Compound, Symmetry, lab value, Method, Bulk modulus B0 [GPa]
C₅H₈N₁₀, P2₁, -, r2SCAN+rVV10, 16
V₂AlC MAX phase, P6₃/mmc, bulk modulus 152 GPa (sound velocities), "PET-OMat, Reuss's bound at 300 K, on a structure that the potential relaxed and DFT didn't", 154
YIrH₆, R-3m, -, r2SCAN, 85
Sr₆AlIr₂O₁₂, C2/m, -, r2SCAN, 141
rhombohedral LaAlO3, R-3c, bulk modulus 195.8 GPa (average of Carpenter et al.'s measured elastic constants), PBE+D3, 189
Y4BBr5, C2/m, -, r2SCAN, 31
Bi₃AlMo₂O₁₂, C2/c, -, r2SCAN, 85
Y₂Rh₃Sn₅, Cmc2₁, -, r2SCAN, 110
CaYAg₂Ge₂, P-3m1, -, HSE06, 62
Li₃MnO₄, Pmn2₁, -, r2SCAN+U, 70
Pd5HgP, P4/mmm, -, r2SCAN, 164
In₂SnGeP₄, Fmm2, -, r2SCAN, 56
CO₂, P4₂/mnm, "CO2 (I, Pa-3): bulk modulus 6.1 GPa", optB88-vdW, 11
Ir₄Cu, I4/m, -, MACE-MPA-0 (machine-learned potential), 342
Zr₄CuSi₄, C2/m, -, r2SCAN, 150
CsCuCdTe₂, Cmme, -, PBEsol, 17